First-principles data

* Tl2Te (dithallium telluride) (P-3m1): r2SCAN+rVV10 mean atomic volume 34.5 Å3/atom [measured: Tl2Te (C2/c): volume = 32.68 Å³/atom (293 K, diffraction)]
* Fr2LiInCl6 (Fm-3m): HSEsol calculated energy gap 4.32 eV
* MoRu7 (P-6m2): DFT (r2SCAN) thermal expansion coefficient along the a axis at 300 K 5.0 ppm/K, coefficient of linear thermal expansion (CLTE) parallel to b at 300 K 5.0 ppm/K, linear thermal expansion coefficient along the c axis at 300 K 8.7 ppm/K
* HfSn2PtSe8 (P2/m): vdW-DF2 Hill-averaged shear modulus G_H 12.29 GPa, Young's modulus (Voigt–Reuss–Hill average) 31.89 GPa, Poisson's ratio (Hill) 0.297
* HfNiGa (P-62c): DFT (r2SCAN) EFG V_zz (Hf) 10.5 ×10²¹ V/m², hafnium electric field gradient (EFG) asymmetry parameter 0.75, modulus of the hafnium nuclear quadrupole coupling e²Qq/h 857 MHz, maximum hafnium nuclear quadrupole resonance (NQR) frequency 173 MHz, EFG V_zz (Ga) 2.97 ×10²¹ V/m², gallium electric field gradient (EFG) asymmetry parameter 0.99
* LaSbS (P4/nmm): r2SCAN+rVV10 CIELAB lightness 67, redness (a*) -1, CIELAB b* 9, CIELAB chroma 9
* RbTlBeCl4 (P2_1/m): r2SCAN+rVV10 electron m* at 6° relative to the a–b plane normal 1.7 mₑ, m_e*[010] 2.5 mₑ, electron m* at 6° relative to the a axis 3.2 mₑ
* I-43d Y2C3(110) on F-43m GaAs(110): r2SCAN+rVV10 shortest interatomic distance across the interface 2.00 Å, dipole-induced potential shift at the interface -1.37 eV
* Ca4Nb2O9 (P-1): DFT (r2SCAN) n(Nb 4d) per atom summed over filled states 2.6, occupied Nb 4d band center relative to the valence band maximum -3.51 eV, n(O 2p) per atom summed over filled states 5.1, occupied O 2p band center relative to the valence band maximum -1.96 eV
* Mg2SiO4 (magnesium orthosilicate) (Cmc2_1), 300 K: DFT (r2SCAN) median heat-carrier speed in the least thermally conductive direction 4.0 km/s, median relaxation time τ of the heat carriers in the most thermally resistive direction 8.1 ps
* Na9CeSi4S12 (C2): DFT (r2SCAN) E_hull 0.0 meV atom⁻¹, cohesive energy per atom 3.95 eV/atom, density 2.47 g/cm^3
* K2Os3O5Cl7 (C2/c): DFT (r2SCAN) enthalpy of formation -1.24 eV/atom
* Tl2CuAsO4 (P2_1): DFT (r2SCAN) second-order elastic constant C44 13.7 GPa, second-order elastic constant C55 9.5 GPa, second-order elastic constant C66 14.0 GPa, second-order elastic constant C15 5.8 GPa, second-order elastic constant C25 -0.5 GPa, second-order elastic constant C35 4.8 GPa
* CeRhSb (F-43m): hybrid DFT (HSE06) calculated energy gap 0.87 eV
* Rb2AsH (Cmcm): r2SCAN+rVV10 EFG V_zz (Rb) -0.69 ×10²¹ V/m², rubidium electric field gradient (EFG) asymmetry parameter 0.39, modulus of the rubidium nuclear quadrupole coupling e²Qq/h 2.24 MHz, maximum rubidium nuclear quadrupole resonance (NQR) frequency 1.15 MHz, EFG V_zz (As) 28.4 ×10²¹ V/m², arsenic electric field gradient (EFG) asymmetry parameter 0.00
* NiCu (Pnma): DFT (r2SCAN) spontaneous magnetization 0.28 T, spin polarization at the Fermi level -53 %
* CoMnCrO4 (Imma): r2SCAN+U total magnetic moment per atom 0.00 μB per atom
* K4YNp3S8 (R-3m): r2SCAN+rVV10 n(K 3p) per atom summed over filled states 6.0, occupied K 3p band center relative to the valence band maximum -14.60 eV, n(Y 4d) per atom summed over filled states 1.7, n(Np 6d) per atom summed over filled states 1.9, n(Np 5f) per atom summed over filled states 4.2, occupied Np 5f band center relative to the valence band maximum -0.70 eV
* WCrB (Pmma): DFT (r2SCAN) free-carrier plasma frequency 2.60 eV, root mean square (RMS) electron velocity on the Fermi surface 2.64 ×10⁵ m/s, product of resistivity and mean free path 21.4 ×10⁻¹⁶ Ω m², lowest plasma frequency ω_p 2.04 eV, maximum Drude plasma frequency 3.04 eV, best-axis ρλ 16.9 ×10⁻¹⁶ Ω m²
* chalcopyrite In0.5Ga0.5P (I-42d), Mg-for-In substitution (Mg_In), at the defect's most favorable μ limit: r2SCAN with HSE06 band edges formation energy in the 0 charge state with the Fermi level at the valence band maximum 1.20 eV, formation energy in the -1 charge state with the Fermi level at the valence band maximum 1.24 eV
* Mn6GaSnC2 (P4/mmm): DFT (r2SCAN) (remark: metallic, and in good metals electrons carry most of the heat) K/G 1.60, longitudinal wave speed c_L 5.32 km/s, transverse wave speed c_T 3.10 km/s, v_m 3.44 km/s, characteristic Debye temperature Θ 432 K, κ_L,min 1.1 W/m·K
* Mn2TiS6 (P-3m1): r2SCAN+rVV10 N_v at 300 K 7.6e+19 cm^-3, splitting between the top valence band and the next same-spin band 0.00 eV, E_VBM − E_VBM(opposite spin) 0.05 eV
* Cr2HfZr2S8 (C2/m): PET-OMat-S (machine-learned potential) enthalpy of formation -1.20 eV/atom
* Cr3MnPt12 (P4/mmm): DFT (r2SCAN) (remark: metallic, and in good metals electrons carry most of the heat) K/G 2.52, longitudinal wave speed c_L 4.48 km/s, transverse wave speed c_T 2.28 km/s, v_m 2.56 km/s, characteristic Debye temperature Θ 310 K, κ_L,min 0.83 W/m·K
* Tb2Ti2O5S2 (I4/mmm): DFT (r2SCAN) modulus of the sulfur nuclear quadrupole coupling e²Qq/h 1.45 MHz, maximum sulfur nuclear quadrupole resonance (NQR) frequency 0.727 MHz
* ZnS (P63mc): DFT (r2SCAN) NLO coefficient d_powder 6.14 pm/V, largest second-harmonic generation d coefficient for all-parallel polarisations 11.5 pm/V, Miller's ratio 0.071 pm/V
* ZnGaAsS (R3m), missing Zn atom (v_Zn): r2SCAN with HSE06 band edges (remark: further charges may be stable) emission linewidth at 300 K for electron capture by the -1 charge state 0.43 eV
* clathrate-I silicon: hybrid DFT (HSE06) high-frequency dielectric constant ε_∞ 9.04, optical refractive index 3.01, optical birefringence 0.000, sub-gap reflectivity R 0.251, electronic polarizability 4.00 Å³ per formula unit [measured: Si (Fd-3m): electronic permittivity = 11.8 (298 K), refractive index = 3.44 (bulk)]
* W2Al2S5O3 (P1): BEEF-vdW enthalpy of formation -1.19 eV/atom
* Ca3Ag3Au2 (P-62m): DFT (r2SCAN) free-carrier plasma frequency 4.58 eV, root mean square (RMS) electron velocity on the Fermi surface 7.48 ×10⁵ m/s, product of resistivity and mean free path 18.6 ×10⁻¹⁶ Ω m², lowest plasma frequency ω_p 4.30 eV, maximum Drude plasma frequency 4.71 eV, best-axis ρλ 17.3 ×10⁻¹⁶ Ω m²
* CdRhNpO6 (P-31c): DFT (r2SCAN) electron effective mass 8.50 mₑ
* Cs2HgO2 (001) on a BaAu2O4 (112) substrate: r2SCAN+rVV10 with HSE06 band edges valence-band offset (Cs2HgO2 minus BaAu2O4) 0.0762 eV, conduction-band offset (Cs2HgO2 minus BaAu2O4) 0.479 eV